Formula & Symmetry & Method & Remark & Result & measured \\
\hline
Ca1 O6 Pt3 & Cmmm & first-order quasi-harmonic phonons in HSE06 (with r2SCAN's k-mesh correction) & - & mean linear thermal expansivity α$_{V}$/3 at 300 K from HSE06 4.7 10⁻⁶/K; linear expansion coefficient α averaged over 300–1000 K with the HSE06 hybrid functional 6.1 10⁻⁶/K; mode-averaged Gruneisen parameter ⟨γ⟩ from HSE06 at T = 300 K 1.18; HSE06 thermal pressure coefficient at 300 K 3.00 MPa/K; B$_{Reuss}$ at 300 K from HSE06 210.2 GPa; C$_{p}$(300 K) from HSE06 181 J/(mol K) & - \\
rock-salt BaO & Fm-3m & first-order quasi-harmonic phonons in HSE06 (with r2SCAN's k-mesh correction) & - & mean linear thermal expansivity α$_{V}$/3 at 300 K from HSE06 17.3 10⁻⁶/K; linear expansion coefficient α averaged over 300–1000 K with the HSE06 hybrid functional 17.8 10⁻⁶/K; mode-averaged Gruneisen parameter ⟨γ⟩ from HSE06 at T = 300 K 2.09; HSE06 thermal pressure coefficient at 300 K 3.84 MPa/K; B$_{Reuss}$ at 300 K from HSE06 70.6 GPa; C$_{p}$(300 K) from HSE06 48.6 J/(mol K) & linear thermal expansion coefficient 17.8 10⁻⁶/K (B1, 293 to 1148 K), Grüneisen parameter 1.56, bulk modulus 72 GPa (rock salt, 280 K, adiabatic, Hill average of single-crystal constants, ultrasonic pulse), heat capacity 47.3 J/(mol K) (298.15 K, evaluated compilation) \\
ordered Ga$_{0.5}$Al$_{0.5}$Te & P$\bar{6}$m2 & first-order quasi-harmonic phonons in HSE06+D3 (with r2SCAN's k-mesh correction) & relaxed again to a c axis 11% shorter than its try's & mean linear thermal expansivity α$_{V}$/3 at 300 K from HSE06 8.1 10⁻⁶/K; mode-averaged Gruneisen parameter ⟨γ⟩ from HSE06 at T = 300 K 0.53; C$_{p}$(300 K) from HSE06 46.8 J/(mol K); HSE06 thermal pressure coefficient at 300 K 0.71 MPa/K & - \\
rutile hafnium oxide (HfO2) & P4$_{2}$/mnm & first-order quasi-harmonic phonons in HSE06 (with r2SCAN's k-mesh correction) & - & mean linear thermal expansivity α$_{V}$/3 at 300 K from HSE06 2.9 10⁻⁶/K; linear expansion coefficient α averaged over 300–1000 K with the HSE06 hybrid functional 3.9 10⁻⁶/K; mode-averaged Gruneisen parameter ⟨γ⟩ from HSE06 at T = 300 K 0.75; HSE06 thermal pressure coefficient at 300 K 1.89 MPa/K; B$_{Reuss}$ at 300 K from HSE06 217.7 GPa; C$_{p}$(300 K) from HSE06 57.9 J/(mol K) & HfO2 (PbCl2 type, Pnma): bulk modulus 340 GPa; HfO2 (phase not stated): linear thermal expansion coefficient 6.5 10⁻⁶/K (technical insulator ceramic), heat capacity 60.3 J/(mol K) (298 K) \\